DFT results

According to hybrid DFT (HSE06), Rb2KEuI6 (C2/m) has a calculated energy gap of 0.6 eV.
According to hybrid DFT (HSE06), Li2SrPbSb2 (P-3m1) has a calculated energy gap of 0.9 eV.
According to hybrid DFT (HSE06), Na2YReN4 (I212121) has a calculated energy gap of 2.5 eV.
In the lab, unstrained GaP0.4As0.6 (alloy, F-43m) shows a band gap of 1.91 eV (300 K). According to PBE0, ordered GaP0.4As0.6 (I-4m2) (lattice parameters set to In5P2As3 values) has a calculated energy gap of 0.4 eV.
According to TASK, Mn2Bi (P4/nmm) (remark: not the ground state) has a calculated energy gap of 0.0 eV.
According to hybrid DFT (HSE06), Tl3Mg2SnF9 (P-3m1) has a calculated energy gap of 4.2 eV.
Experiment gives YOF (R-3m) a band gap of 7.2 eV (powder). According to PBEsol+U, tetragonal YOF has a calculated energy gap of 5.0 eV.
At the hybrid DFT (HSE06) level, ordered PbZr0.5Ti0.5O3 (R3) shows a calculated energy gap of 3.9 eV.
At the rVV10 level, alpha-AlO(OH) shows a calculated energy gap of 5.3 eV.
According to hybrid DFT (HSE06), a random alloy of Ni0.625Zn0.375WO4 (P2/c) has a calculated energy gap of 4.1 eV.
According to HSE12, Ti5W4Al (P4/mmm) has a calculated energy gap of 0.0 eV.
Measurements on ZrAl3 (tetragonal, I4/mmm) at ambient pressure find a band gap of 0 eV (a metal, no gap). According to HISS, L12 ZrAl3 (Pm-3m) (at 6 GPa) has a calculated energy gap of 0.0 eV.
At the DFT (r2SCAN) level, Zr3Rh2PdZnIn2 (Amm2) shows a calculated energy gap of 0.0 eV.
According to hybrid DFT (HSE06), La2BeGa2O7 (P-42_1m) has a calculated energy gap of 5.5 eV.
According to evGW0, KAsSe2 (Cc) (based on the r²SCAN-rVV10 crystal structure) has a calculated energy gap of 3.0 eV.
According to hybrid DFT (HSE06), Rb2YbMgAs2 (P-4m2) has a calculated energy gap of 1.2 eV.
Experimentally, Cu2CdGeS4 (orthorhombic, Pmn21) has a band gap of 2.05 eV. According to DFT (PBEsol), Cu2CdGeS4 (Fmm2) has a calculated energy gap of 0.4 eV.
In the lab, unstrained Sn (α (gray tin), Fd-3m) shows a band gap of 0.0 eV (zero-gap). According to HSE03, diamond cubic Sn (+0.8% [001] uniaxial strain) has a calculated energy gap of 0.0 eV.
According to DFT (PBEsol), Sc4CoCu2Ga (R-3m) (biaxial ε∥ = +1.2%, (10-10) plane) has a calculated energy gap of 0.0 eV.
According to DFT (r2SCAN), CuSn (Cmcm) has a calculated energy gap of 0.0 eV.
At the hybrid DFT (HSE06) level, PbCeOS2 (P4/nmm) shows a calculated energy gap of 0.0 eV.
At the r2SCAN+rVV10 level, CsRb2Cu2Cl6 (C2/m) shows a calculated energy gap of 0.0 eV.
According to AK13, GeSi5 (I-4m2) has a calculated energy gap of 1.5 eV.
According to hybrid DFT (HSE06), skutterudite IrSb3 has a calculated energy gap of 0.7 eV.